Reported measurements

## LiBr (Fm-3m, 298 K)
Lab-measured results
formation enthalpy: -350.2 kJ/mol

## HfRh (Pm-3m)
Lab-measured results
formation enthalpy: -192 kJ/mol

## GaPt3 (Pm-3m, powder)
Lab-measured results
formation enthalpy: -165 kJ/mol

## RbAuCl4 (C2/c)
Lab-measured results
formation enthalpy: -614 kJ/mol

## TiCu (P4/nmm, powder)
Lab-measured results
formation enthalpy: -19.2 kJ/mol

## SmS (Fm-3m, 298 K)
Lab-measured results
formation enthalpy: -430.9 kJ/mol

## Fe3Si (Fm-3m, 298 K)
Lab-measured results
formation enthalpy: -103.2 kJ/mol

## Mg(AlH4)2 (P-3m1, powder, 298.15 K)
Lab-measured results
formation enthalpy: -70.6 kJ/mol